C18H15N3O (space group P21) was studied in r2SCAN+rVV10, where its nearest-neighbour bond length d(C–H) equals 1.08 Å, its first-neighbor distance r(C–C) equals 1.21 Å, its first-neighbor distance r(N–N) equals 1.30 Å, its nearest-neighbour bond length d(C–N) equals 1.34 Å and its nearest-neighbour bond length d(C–O) equals 1.35 Å.
Tl2TeBr6 (space group P4/mnc, no. 128) was studied in r2SCANh, where its calculated band gap E_g equals 2.8 eV. As measured, Tl2TeBr6 (P4/mnc) has an optical gap of 2.06 eV (optical).
Within DFT-r2SCAN, double perovskite LiNd2IrO6 is found to have a 5d-projected electron count per Nd site in the occupied bands of 1.2, a centroid of the occupied Nd 5d PDOS (E_VBM = 0) of -3.94 eV, a 5d-projected electron count per Ir site in the occupied bands of 6.3, a centroid of the occupied Ir 5d PDOS (E_VBM = 0) of -4.55 eV, a 2p-projected electron count per O site in the occupied bands of 4.9 and a centroid of the occupied O 2p PDOS (E_VBM = 0) of -3.45 eV.
Im-3m Na(110) on Pm-3m TlBr(110) was studied in r2SCAN+rVV10 (remark: this method failed a lab check: work of separation), where its W_sep equals 0.584 J/m2.
Sr7CaMnTi7O24 (space group R3m) was studied in r2SCAN+U, where its E_form equals -3.3 eV/atom.
RhI2Cl (space group C2/m, no. 12) was studied in DFT-HSE06, where its calculated band gap E_g equals 1.8 eV.
Cd5AuAg2 (space group Immm, no. 71) was studied in MACE-MPA-0 (machine-learned potential) (remark: doubtful: it relaxed to a cell whose proportions differ from the given one's by over 8%), where its E_form equals -0.1 eV/atom.
Within DFT-r2SCAN, Rh4Cu3 (space group I4/mmm, no. 139) is found to have a CIE L* of 88, a CIELAB red-green coordinate a* of 0.00, a CIELAB b* (+ yellow, − blue) of 2 and a CIELAB chroma C* of 2.
C7H7NO2 (space group P21, no. 4) was studied in DFT-HSE06, where its calculated E_g (direct) equals 4.87 eV and its calculated band-gap energy (incl. SOC) equals 4.83 eV.
Within r2SCAN+rVV10, Rb2TlBi (space group P21/m, no. 11) is found to have a 4p-projected electron count per Rb site in the occupied bands of 6.0, a centroid of the occupied Rb 4p PDOS (E_VBM = 0) of -12.23 eV, a 6s-projected electron count per Tl site in the occupied bands of 1.7, a centroid of the occupied Tl 6s PDOS (E_VBM = 0) of -5.93 eV, a 6p-projected electron count per Tl site in the occupied bands of 1.8 and a 6s-projected electron count per Bi site in the occupied bands of 1.7.
Within DFT-HSE06, CaSn2F6 (space group P-1, no. 2) is found to have a clamped-ion dielectric permittivity ε(∞) of 2.99, a refractive index of 1.73, a double refraction of 0.076, a reflectivity below the band gap of 0.071 and an electronic polarizability of 13.7 Å³ per formula unit.
Within DFT-r2SCAN, LaYAl3 (space group Cmcm, no. 63) is found to have an ε″ (interband, 3 eV) of 10 and an ε″ (interband, 5 eV) of 10.
Fr4PuO5 (space group I4, no. 79) was studied in r2SCAN+U, where its unsigned on-site spin magnetic moment (Pu, w/ SOC) equals 1.74 Bohr magnetons.
Within DFT-r2SCAN, Ni6AgAl (space group P4/mmm, no. 123) is found to have an ε″ (interband, 0.5 eV) of 85, an ε″ (interband, 0.75 eV) of 68, an ε″ (interband, 1 eV) of 46, an ε″ (interband, 1.25 eV) of 30, an ε″ (interband, 1.5 eV) of 24 and an ε″ (interband, 2 eV) of 18.
Zn2TeSe (space group P-4m2, no. 115) was studied in HSEsol, where its calculated E_g (direct) equals 1.88 eV, its calculated band-gap energy (incl. SOC) equals 1.62 eV, its ρ_calc equals 5.59 g/cc and its ΔE vs. competing phases equals 25 meV/atom. In experiments on ZnSe0.5Te0.5 (alloy, F-43m), the band gap is 2.12 eV and the band gap is 2.3 eV.
AuBiO2 (space group C2/m, no. 12) was studied in PBEsol+U, where its electron band mass equals 0.39 m0.
PtGa2V2Te7 (space group P3m1, no. 156) was studied in r2SCAN+D4, where its ρ_calc equals 6.81 g/cc, its ΔE vs. competing phases equals 60 meV/atom and its total DOS at the Fermi energy equals 0.34 per eV per atom.
Within DFT-HSE06, the complex formed by an interstitial hydrogen atom and an interstitial hydrogen atom in tetragonal rutile SnO2 (remark: shallow levels aren't counted) is found to have a stable charge state for all Fermi levels in the gap of 2 e.
Within revPBE+D3, La4FeSb2S10 (space group Pbcm, no. 57) (remark: in its own antiferromagnetic order) is found to have a total magnetic moment per atom of 0.0 μ_B/atom.
C40 VSi2 (space group P6222, no. 180) (biaxial ε_∥ = -1%, (11-20) plane) was studied in DFT-r2SCAN, where its frequency of the lowest Γ-point optical mode (negative values denote imaginary frequencies) equals 157.6 cm⁻¹.
Within SOGGA11, YZrSn4 (space group F-43m, no. 216) is found to have a frequency of the lowest Γ-point optical mode (negative values denote imaginary frequencies) of -66.13 cm⁻¹.
Within DFT-r2SCAN, LiPaVS4 (space group Imma) is found to have an E_form of -1.6 eV/atom.
Within r2SCAN+SOC, BaVS3 (space group Cc) is found to have a V orbital moment for magnetization along [0.01 0 1] of -0.015 Bohr magnetons and a μ_orb of V (spins ∥ b) of -0.011 Bohr magnetons.
In2SnTe (space group I-42d, no. 122) was studied in r2SCAN+rVV10, where its axial strain ε_a (%) at a volume strain of 1% equals 0.35 and its percentage change in lattice constant c for a volume change of 1% equals 0.31.
Within DFT-r2SCAN, Y2NiAu3Ga4 (space group P-4m2, no. 115) is found to have a CIE L* of 78, a CIELAB red-green coordinate a* of 0.00, a CIELAB b* (+ yellow, − blue) of 5 and a CIELAB chroma C* of 5.
K2LiAlP2 (space group Ibam) was studied in DFT-r2SCAN, where its rms vibrational amplitude of potassium along a single axis at T = 0 K equals 0.063 Å, its rms vibrational amplitude of lithium along a single axis at T = 0 K equals 0.091 Å, its rms vibrational amplitude of aluminum along a single axis at T = 0 K equals 0.052 Å and its rms vibrational amplitude of phosphorus along a single axis at T = 0 K equals 0.054 Å.
CdSe (space group Pmmn) was studied in r2SCAN+rVV10, where its electron DOS effective mass equals 0.14 m0, its conduction band effective density of states N_c at room temperature equals 1.3e+18 per cm³, its energy distance from the lowest conduction band to the next equals 1.64 eV, its effective hole mass equals 0.59 m0, its hole density-of-states effective mass equals 0.90 m0 and its hole effective density of states (Nv) at room temperature equals 2.1e+19 per cm³. Measurements on CdSe (P63mc) find a hole mass of 0.6 m_e (density-of-states).
NiRh2O4 (space group I41md) was studied in r2SCAN+U, where its nearest-neighbour bond length d(Ni–O) equals 1.97 Å and its nearest-neighbour bond length d(Rh–O) equals 2.04 Å.
Within DFT-r2SCAN, Li2CuW2O8 (space group P-1) is found to have an atomization energy per atom with SOC of 5.59 eV/atom.
Within r2SCAN+rVV10, cubic dysprosium oxide (110) deposited on cubic hafnium oxide (110) is found to have a W_sep of 3.40 J/m2, a smallest cross-interface atomic separation of 2.08 Å and an interface dipole potential of -1.19 eV.
Within r2SCAN+rVV10 with HSE06 band edges, Eu on Sb's site in Ba2GeSb4S10 (space group P42/mbc) (site 8h at 0.04 0.84 0) is found to have a (0/-1) level relative to the valence band maximum of 0.71 eV and a (0/-1) level's depth below the conduction band minimum of 1.15 eV.
Na2In2SiS6 (space group Cc, no. 9) was studied in DFT-r2SCAN, where its formation energy relative to the convex hull equals 0.0 meV/atom, its atomization energy per atom equals 3.70 eV/atom and its ρ_calc equals 2.96 g/cc. In experiments on it, the density is 3.065 g/cm³ (monoclinic, single crystal, X-ray density).